formula  symmetry  system  measured  theory  volume [Å3/atom]
MgNi2Cu3  P6/mmm  -  -  r²SCAN  13.0
ordered Mg0.5Zn0.5O  P4/nmm  at a pressure of 4 GPa  -  rigid-ion Morse (force field)  9.1
CaAl  Cmcm  -  -  r²SCAN  27.5
Ta2VRh5  Pbam  -  -  r²SCAN  14.6
BaSrCa2Pt  P4/mmm  -  -  PET-OMat-S (machine-learned potential)  40.7
rhombohedral graphite (carbon)  -  -  volume = 8.74 Å³/atom (diffraction)  LDA  8.6
C6Cl2N2S4  P21/c  +1.2% biaxial strain in the (001) plane  unstrained C6Cl2N2S4 (P21/c): volume = 16.90 Å³/atom (293 K, diffraction)  r2SCAN+D3(BJ)  17.0
Ta6AuC4Sb  Pmmn  -  -  r²SCAN  13.7
Cs3Nb2AsSe11  Cc  -  volume = 31.08 Å³/atom (diffraction)  r²SCAN  33.1
HfZrSSe3  Pm  -  -  LDA  22.8
yttrium oxysulfate  I-42m  -  -  r²SCAN  12.7
WCoNi2Si5  Imm2  -  -  r²SCAN  13.3
SiSSe  P2_1/c  uniaxial [001] strain of +1%  -  rev-vdW-DF2  24.9
CsYbP2O7  P2_1/c  -  volume = 16.20 Å³/atom (diffraction)  r²SCAN  16.4
Cu3O2(AsO4)  Cmc2_1  -  -  r²SCAN  12.2
LiMoOsAl  F-43m  -2.4% (001) biaxial strain  -  HSE06  13.3
Li6UTi2N6  P-31m  -  -  r²SCAN  9.7
Hf2SnSe6  P-31m  -  -  PET-OMat-S+D3(BJ) (machine-learned potential)  24.9
Nb3Ru5B2  P4/mbm  -  -  r²SCAN  13.3
PuCoAl  Amm2  -  -  r²SCAN  17.5
CuGaAlO4  P4122  -  -  r²SCAN  9.8
Cu3Mn(PO4)4  Pm  -  -  r2SCAN+U  12.6
As4SO7  P-1  at a pressure of 3 GPa  -  r2SCAN+D3(BJ)  14.3
V2MoTe6  C2/m  uniaxial [010] strain of -0.75%  -  rVV10  26.1
hexagonal rhodium monoboride  -  -  -  r²SCAN  10.1
Ag6InCl12  R-3  -  -  r2SCAN+rVV10  23.4
TiTa6Rh  Amm2  -  -  r²SCAN  17.2
AgZn2AlSe4  Pm  -  -  PBEsol  23.4
Ba2PtZn2  C2/m  -  -  r²SCAN  29.9
ScSnTe  P4/nmm  -  -  SevenNet-0 (machine-learned potential)  25.3
Sc2V5Co6Sn2Sb5  I-4m2  -  -  r²SCAN  17.4
AgZn3InS5  P1  -  -  r²SCAN  21.4